DFT results

[DFT-HSE06] zirconium titanium oxide (Zr3TiO8) [No. 121]: calculated bandgap energy = 5.2 eV
[DFT-HSE06] CsRbSc2O4 [P-6m2]: calculated bandgap energy = 4.1 eV
[SCAN] nickel tin antimonide (NiSnSb) [No. 216]: calculated bandgap energy = 0.0 eV
[DFT-r2SCAN] intermetallic Y2Ni4IrGa3 [No. 115]: calculated bandgap energy = 0.0 eV
[DFT-HSE06] Ti3FeRh2 [P4/mmm], (101) surface, 11.2 Å film: calculated bandgap energy = 0.0 eV
[rSCAN] scandium indium nitride (ScInN2) [No. 115], +1.5% uniaxial deformation along [001], cell otherwise fixed: calculated bandgap energy = 1.6 eV
[DFT-r2SCAN] NaLi3B2F10 [No. 12], +1% biaxial strain in (001), no Poisson relaxation: calculated bandgap energy = 8.2 eV
[HSE03+SOC] 9R Cu: calculated bandgap energy = 0.0 eV [observed: Cu (phase not stated): band gap = 0 eV (a metal, no gap)]
[DFT-r2SCAN] intermetallic Ti6Co2Pd [No. 71]: calculated bandgap energy = 0.0 eV
[rMS-RPBEl] manganese phosphide (Mn3P) [No. 182] (remark: not the ground state): calculated bandgap energy = 0.0 eV [observed: Mn3P (I-4): band gap = 0 eV (a metal, no gap)]
[DFT-HSE06] tetragonal SiS2 [No. 122], +2.4% [110]/[001] shear strain: calculated bandgap energy = 4.3 eV
[r2SCAN-L] InGa5AsSb5 [No. 156], +2.4% [0001] uniaxial strain: calculated bandgap energy = 0.0 eV